Computed values

PBEsol+DMFT gives RuIrTiGe (I-4m2, tetragonal) an electronic heat capacity coefficient of 3.096 mJ/(mol K²). r²SCAN predicts that BaY2GeN4 (Cmcm) has a molar heat capacity at constant volume at 50 K of 28.8 J/(mol K), a molar heat capacity at constant volume at 100 K of 76.0 J/(mol K), a molar heat capacity at constant volume at 200 K of 135.2 J/(mol K), a molar heat capacity at constant volume at 298 K of 162.4 J/(mol K), a molar heat capacity at constant volume at 600 K of 188.0 J/(mol K) and a molar heat capacity at constant volume at 1000 K of 195.2 J/(mol K). r²SCAN+U gives CrAg2F6 (P-1, triclinic) an entropy of lattice vibrations at 50 K of 42.3 J/(mol K), an entropy of lattice vibrations at 100 K of 102.6 J/(mol K), an entropy of lattice vibrations at 200 K of 201.6 J/(mol K), an entropy of lattice vibrations at 298 K of 275.4 J/(mol K), an entropy of lattice vibrations at 600 K of 420.3 J/(mol K) and an entropy of lattice vibrations at 1000 K of 532.8 J/(mol K). r²SCAN predicts that Ga2RhMg (Cmcm, orthorhombic) has an energy above the convex hull of 44 meV/atom, an energy of cohesion of 3.74 eV per atom, an electronic density of states at the Fermi level N(EF) of 0.34 per eV per atom, an unrenormalized Sommerfeld coefficient γ0 of 3.24 mJ/(mol K²) and a calculated density of 7.01 g cm⁻³. r²SCAN+rVV10 predicts that Bi2Sr (P21/m, monoclinic) has an energy above the convex hull of 0.0 meV/atom, an energy of cohesion of 3.07 eV per atom, an electronic density of states at the Fermi level N(EF) of 0.23 per eV per atom, an unrenormalized Sommerfeld coefficient γ0 of 1.62 mJ/(mol K²), a calculated density of 8.28 g cm⁻³ and a formation energy E_f calculated with spin–orbit coupling (SOC) of -0.723 eV per atom. PBEsol+DMFT gives TiAgZn2 (Fm-3m) (on the lattice of ZrAgZn2) an electronic heat capacity coefficient of 9.952 mJ/(mol K²). r²SCAN+rVV10 gives MnSeS (R3m, rhombohedral) an entropy of lattice vibrations at 50 K of 7.2 J/(mol K), an entropy of lattice vibrations at 100 K of 25.2 J/(mol K), an entropy of lattice vibrations at 200 K of 60.6 J/(mol K), an entropy of lattice vibrations at 298 K of 86.4 J/(mol K), an entropy of lattice vibrations at 600 K of 136.2 J/(mol K) and an entropy of lattice vibrations at 1000 K of 174.0 J/(mol K). r²SCAN gives a-Zr–Al–N (50 at.% Zr, 19 at.% Al and 31 at.% N) (remark: a learned potential made the glass) a S_vib at T = 300 K of 2.93 k_B per atom and a zero-point energy per atom of 51.2 meV/atom. r²SCAN+U predicts that 6H-perovskite Ru2NiBa3O9 has a molar heat capacity at constant volume at 50 K of 63 J/(mol K), a molar heat capacity at constant volume at 100 K of 150 J/(mol K), a molar heat capacity at constant volume at 200 K of 253 J/(mol K), a molar heat capacity at constant volume at 298 K of 304 J/(mol K), a molar heat capacity at constant volume at 600 K of 352 J/(mol K) and a molar heat capacity at constant volume at 1000 K of 366 J/(mol K). PET-OMAD-S (machine-learned potential) predicts that SrPb2S3 (P-3m1, trigonal) has a S(298.15 K) of 255.12 J/(mol K). r²SCAN+rVV10, harmonic gives Ca6Zn2In (P-62m) an upper edge divided by lower edge of the lowest-frequency gap in the r2SCAN phonon spectrum (set to 1 without a gap) of 1.05, a zero-point energy (r2SCAN) of 22.3 meV/atom and a S_vib(298 K, r2SCAN) of 372.6 J/(mol K). r²SCAN, harmonic predicts that Lu2C3N6 (R-3c, rhombohedral) has an upper edge divided by lower edge of the lowest-frequency gap in the r2SCAN phonon spectrum (set to 1 without a gap) of 1.11, a zero-point energy (r2SCAN) of 108.0 meV/atom and a S_vib(298 K, r2SCAN) of 208 J/(mol K). r²SCAN predicts that PtAgBa2O6 (I4/m, tetragonal) has an entropy of lattice vibrations at 50 K of 33 J/(mol K), an entropy of lattice vibrations at 100 K of 95 J/(mol K), an entropy of lattice vibrations at 200 K of 202 J/(mol K), an entropy of lattice vibrations at 298 K of 283 J/(mol K), an entropy of lattice vibrations at 600 K of 443 J/(mol K) and an entropy of lattice vibrations at 1000 K of 567 J/(mol K). r²SCAN predicts that Fe4MnSiB2 (I4/mcm, tetragonal) has a molar heat capacity at constant volume at 50 K of 14.4 J/(mol K), a molar heat capacity at constant volume at 100 K of 62.4 J/(mol K), a molar heat capacity at constant volume at 200 K of 129.6 J/(mol K), a molar heat capacity at constant volume at 298 K of 160.8 J/(mol K), a molar heat capacity at constant volume at 600 K of 188.0 J/(mol K) and a molar heat capacity at constant volume at 1000 K of 195.2 J/(mol K). self-consistent phonons (a learned potential corrected by r²SCAN, on DFT's structure as the potential relaxed it when warm) predicts that AlPt8 (I4/mmm, tetragonal) (temperature: 1000) has a SCPH phonon entropy Sph(1000 K) from an ML potential with an r²SCAN correction of 618.3 J/(mol K), a minimum T with no imaginary phonon modes (SCPH + r²SCAN-corrected MLIP) of 0.0 K and a σ^A (1000 K, SCPH, r2SCAN-corrected MLIP, no zero-point motion) of 0.37. r²SCAN gives TaSrS3 (Pnma, orthorhombic) an energy above the convex hull of 104 meV/atom, an energy of cohesion of 5.36 eV per atom, an electronic density of states at the Fermi level N(EF) of 0.19 per eV per atom, an unrenormalized Sommerfeld coefficient γ0 of 2.20 mJ/(mol K²), a calculated density of 5.70 g cm⁻³ and a formation energy E_f calculated with spin–orbit coupling (SOC) of -1.633 eV per atom. r²SCAN gives IrRuNi (Imm2, orthorhombic) an energy above the convex hull of 28 meV/atom, an energy of cohesion of 6.03 eV per atom, an electronic density of states at the Fermi level N(EF) of 0.86 per eV per atom, an unrenormalized Sommerfeld coefficient γ0 of 6.12 mJ/(mol K²), a calculated density of 15.25 g cm⁻³ and a formation energy E_f calculated with spin–orbit coupling (SOC) of -0.015 eV per atom. As measured, AgF (Fm-3m) has a cohesive energy of 2.95 eV per atom (six-coordinate structure). As measured, AgF (rock salt (B1), Fm-3m) has a density of 7.076 g/cm³. r²SCAN predicts that AgF (Pm-3m) has an energy above the convex hull of 0.0 meV/atom, an energy of cohesion of 3.02 eV per atom, an electronic density of states at the Fermi level N(EF) of 0.018 per eV per atom, an unrenormalized Sommerfeld coefficient γ0 of 0.08 mJ/(mol K²) and a calculated density of 7.99 g cm⁻³. PBEsol+DMFT predicts that Ta3TiC2 (P3m1, trigonal) (remark: doubtful: differences from other cells or methods may come from unequal k-meshes, smearings or other settings) has an electronic heat capacity coefficient of 11.496 mJ/(mol K²). PBEsol+DMFT predicts that AuV (P4/nmm, tetragonal) (on the lattice of TiAu) has an electronic heat capacity coefficient of 23.36 mJ/(mol K²). r²SCAN+U+rVV10 predicts that V3CrO10 (P-4m2, tetragonal) has an energy above the convex hull of 84 meV/atom, an electronic density of states at the Fermi level N(EF) of 0.22 per eV per atom, an unrenormalized Sommerfeld coefficient γ0 of 7.1 mJ/(mol K²) and a calculated density of 3.53 g cm⁻³. PET-OMAD-S (machine-learned potential) gives AlGaS3 (R32, rhombohedral) a lowest zone-center optical phonon frequency (negative if imaginary) of 96.88 cm-1, an average linear CTE at 300 K of 9.583 ppm/K, an overall Grueneisen parameter (T = 300 K) of 1.309, a heat capacity at constant pressure (300 K) of 111.80 J/(mol K) and a S(298.15 K) of 127.15 J/(mol K). PBEsol+DMFT predicts that RuAl (P21/m, monoclinic) (on the lattice of AlCu) (remark: doubtful: a control may not isolate what it is meant to, or may not be quite as described) has an electronic heat capacity coefficient of 4.456 mJ/(mol K²). r²SCAN gives Al3BP4 (P-4m2, tetragonal) a lowest zone-center optical phonon frequency (negative if imaginary) of 122.3 cm-1, an average linear CTE at 300 K of 3.810 ppm/K, an overall Grueneisen parameter (T = 300 K) of 0.644, a heat capacity at constant pressure (300 K) of 157.52 J/(mol K) and a S(298.15 K) of 146.16 J/(mol K). r²SCAN+rVV10 gives GaGeSb (P-3m1) an energy above the convex hull of 83 meV/atom, an energy of cohesion of 3.35 eV per atom, an electronic density of states at the Fermi level N(EF) of 0.05 per eV per atom, an unrenormalized Sommerfeld coefficient γ0 of 0.39 mJ/(mol K²), a calculated density of 5.49 g cm⁻³ and a formation energy E_f calculated with spin–orbit coupling (SOC) of -0.054 eV per atom. As measured, AlPO4 (P3121) has a heat capacity of 93.18 J/(mol K) (298.15 K, evaluated compilation). r²SCAN predicts that low-cristobalite AlPO4 (C2221, orthorhombic) has a molar heat capacity at constant volume at 50 K of 15.6 J/(mol K), a molar heat capacity at constant volume at 100 K of 35.4 J/(mol K), a molar heat capacity at constant volume at 200 K of 67.8 J/(mol K), a molar heat capacity at constant volume at 298 K of 90.0 J/(mol K), a molar heat capacity at constant volume at 600 K of 124.8 J/(mol K) and a molar heat capacity at constant volume at 1000 K of 139.2 J/(mol K). r²SCAN predicts that Li3NpGe2Se6 (C2/m) has an energy above the convex hull of 91 meV/atom, an energy of cohesion of 3.67 eV per atom, an electronic density of states at the Fermi level N(EF) of 0.30 per eV per atom, an unrenormalized Sommerfeld coefficient γ0 of 8.5 mJ/(mol K²), a calculated density of 5.57 g cm⁻³ and a formation energy E_f calculated with spin–orbit coupling (SOC) of -0.996 eV per atom. r²SCAN predicts that AlInRh2Fe2Ti2 (P-4m2, tetragonal) has an energy above the convex hull of 101 meV/atom, an energy of cohesion of 4.98 eV per atom, an electronic density of states at the Fermi level N(EF) of 0.35 per eV per atom, an unrenormalized Sommerfeld coefficient γ0 of 6.56 mJ/(mol K²) and a calculated density of 7.97 g cm⁻³. r²SCAN+rVV10 predicts that Cd5Te4Se (P3m1, trigonal) has a molar heat capacity at constant volume at 50 K of 129 J/(mol K), a molar heat capacity at constant volume at 100 K of 201 J/(mol K), a molar heat capacity at constant volume at 200 K of 235 J/(mol K), a molar heat capacity at constant volume at 298 K of 243 J/(mol K), a molar heat capacity at constant volume at 600 K of 248 J/(mol K) and a molar heat capacity at constant volume at 1000 K of 249 J/(mol K). PBEsol+DMFT predicts that RhMnSrP2 (I-4m2, tetragonal) has an electronic heat capacity coefficient of 7.290 mJ/(mol K²). r²SCAN gives NbTi2Se4 (C2/m, monoclinic) an energy above the convex hull of 69 meV/atom, an energy of cohesion of 4.89 eV per atom, an electronic density of states at the Fermi level N(EF) of 0.38 per eV per atom, an unrenormalized Sommerfeld coefficient γ0 of 6.23 mJ/(mol K²) and a calculated density of 5.90 g cm⁻³. r²SCAN predicts that Ga4Zn3PdLa2 (P-4m2, tetragonal) has an energy above the convex hull of 32 meV/atom, an energy of cohesion of 3.41 eV per atom, an electronic density of states at the Fermi level N(EF) of 0.38 per eV per atom, an unrenormalized Sommerfeld coefficient γ0 of 9.0 mJ/(mol K²) and a calculated density of 7.30 g cm⁻³.